DFT results

crystal	space group	system	functional	remark	calculated band gap [eV]	experiment
Mg₄ZnO₅	Immm	-3% biaxial strain in the (010) plane	LDA	-	3.72	-
aluminium tribromide	P2₁/c	-	PBEsol	it relaxed far from the starting structure	4.07	-
3R-ScCuO₂	-	-3.6% uniaxial strain along [0001]	GLLB-SC	-	4.84	unstrained ScCuO2 (3-layer polytype, R-3m): optical gap = 3.88 eV (powder, UV-vis absorption spectra)
Fe2Si	P-62m	-	TM	-	0.00	-
MgCoTeO₆	P3̄1c	-	HSE06	-	2.67	-
Ba3S	Cmme	-	HSEsol+SOC	-	0.00	-
aluminum orthoarsenate	I4₁md	-	DD-r2SCANH with spin-orbit coupling	-	4.12	-
Cu2TiS3	P21/m	-	r2SCAN+rVV10	-	0.47	-
Cu₃TeS₂	C2/m	-	HSE06	-	0.00	-
Ba₂PbS₃	P3̄m1	-	HSE06	-	2.79	-
Na₃HPo	Pm3̄m	-	HSE06	-	2.73	-
CuPt-ordered AlGaAs₂	R3m	-	LC-ωPBE	-	6.15	-
KHgN₃O₆	R3	-	HSE06	-	2.69	-
Y3Sc2Al2N7	I4/mmm	-	HSE12s	-	1.24	-
Ga₆NP₄As	P3m1	-	optPBE-vdW	-	0.00	-
Ca₂MnV₂O₈·2H₂O	P1̄	-	r2SCAN+U	-	2.44	-
CaMg₅GaSn	C2/c	-	HSE06	-	0.00	-
Ni2AuSn	F-43m	-	WC	-	0.00	-
CV₂	P3̄m1	-	HSE06	-	0.00	VC0.5 (alloy, orthorhombic, Pbcn): band gap = 0 eV (a metal, no gap)
IrV5Te12	Cm	-	r2SCAN+rVV10	-	0.00	-
MgCd₂HgTe₄	I4̄2m	-	DD-RSH-CAM	-	1.79	-
La₃GaSe₆	Cmc2₁	-	HSE06	-	2.53	-
Mo3PtS4Te4	P2/m	-	HSE06	-	0.00	-
Na₃ErCl₆ (010) surface	P2₁/c	7.3 Å film	HSE06	-	4.87	-
BaGeO3	R-3	-	r2SCAN+D3(BJ)	-	4.09	-
germanium(II) telluride	Cmcm	-	HISS	-	0.00	GeTe (amorphous): optical gap = 0.7 eV (amorphous)
C₆H₆Br₂Cl₂CuN₄	P2₁/c	-	r2SCAN+rVV10	-	1.29	-
Lu₃Ga₅	Pnma	-	r2SCAN	-	0.00	-
Ca₃NBi	P6₃/mmc	-	r2SCAN+rVV10	-	0.84	-
Sc₆Zn₇	R3̄m	-	TASK	-	0.00	-
wurtz-stannite Cu₂MgSiSe₄	-	-	r2SCANh	-	2.06	-
CaBi2S4	C2/m	-	r2SCAN+D4	-	1.70	-